Calculated properties

crystal	symmetry	system	functional	remark	result	lab value
CsCl-type RhTi	-	-	SevenNet-l3i5 (machine-learned potential)	doubtful: the cell is unstable against strain in DFT	elastic stiffness coefficient c11 179.2 GPa; elastic stiffness coefficient c12 191.4 GPa; elastic stiffness coefficient c44 59.36 GPa	-
CaCu₂SiSe₄	I4̄2m	-	SevenNet-0 (machine-learned potential)	doubtful: it relaxed to a cell whose proportions differ from the given one's by over 8%	elastic stiffness coefficient c11 90.63 GPa; elastic stiffness coefficient c12 56.94 GPa; elastic stiffness coefficient c13 44.17 GPa; elastic stiffness coefficient c33 38.76 GPa; elastic stiffness coefficient c44 15.40 GPa	-
MoTiSiC3	P3m1	-	GGA-PBEsol	doubtful: the cell is unstable against strain in DFT	elastic stiffness coefficient c11 315.8 GPa; elastic stiffness coefficient c12 161.2 GPa; elastic stiffness coefficient c13 127.6 GPa; elastic stiffness coefficient c33 386.8 GPa; elastic stiffness coefficient c44 -19.41 GPa	-
Mn₂FePb	F4̄3m	-	PET-OMat-S (machine-learned potential)	not the ground state	elastic stiffness coefficient c11 16.86 GPa; elastic stiffness coefficient c12 49.19 GPa; elastic stiffness coefficient c44 29.68 GPa	-
Zn₃Al	R3̄m	-	MACE-MPA-0 (machine-learned potential)	-	elastic stiffness coefficient c11 67.90 GPa; elastic stiffness coefficient c12 59.85 GPa; elastic stiffness coefficient c13 57.24 GPa; elastic stiffness coefficient c33 100.1 GPa; elastic stiffness coefficient c44 21.01 GPa	-
Ba(IO₃)₂·H₂O	C2/c	-	RPBE	from a calculation that gave no moduli	elastic stiffness coefficient c11 6.4 GPa; elastic stiffness coefficient c12 3.7 GPa; elastic stiffness coefficient c13 7.7 GPa; elastic stiffness coefficient c33 50.5 GPa; elastic stiffness coefficient c44 14.3 GPa; elastic stiffness coefficient c66 -2.9 GPa	-
Ba₂SrRuS₆	R3̄	-	r²SCAN	not the ground state; doubtful	elastic stiffness coefficient c11 72.75 GPa; elastic stiffness coefficient c12 47.10 GPa; elastic stiffness coefficient c13 36.23 GPa; elastic stiffness coefficient c33 55.00 GPa; elastic stiffness coefficient c44 11.04 GPa	-
Cr₃Si	Pm3̄n	-	r2SCAN0	in the listed cell's axes, as a mean over any domains of the calculated R-3c structure	elastic stiffness coefficient c11 189 GPa; elastic stiffness coefficient c12 68.1 GPa; elastic stiffness coefficient c13 68.1 GPa; elastic stiffness coefficient c33 189 GPa; elastic stiffness coefficient c44 86.8 GPa; elastic stiffness coefficient c66 86.8 GPa	C11 416 GPa, C12 98.7 GPa, C44 128.7 GPa (single crystal, ultrasonic wave speeds)
SiBr3	R-3	on the lattice of SiI3	r2SCAN+D3(BJ)	-	elastic stiffness coefficient c11 0.25 GPa; elastic stiffness coefficient c12 -1.16 GPa; elastic stiffness coefficient c13 -0.37 GPa; elastic stiffness coefficient c33 2.28 GPa; elastic stiffness coefficient c44 0.69 GPa	-
SrCdF₄	I4₁/a	-	GGA-PBEsol	-	elastic stiffness coefficient c11 118.0 GPa; elastic stiffness coefficient c12 41.33 GPa; elastic stiffness coefficient c13 23.49 GPa; elastic stiffness coefficient c33 79.56 GPa; elastic stiffness coefficient c44 19.31 GPa	-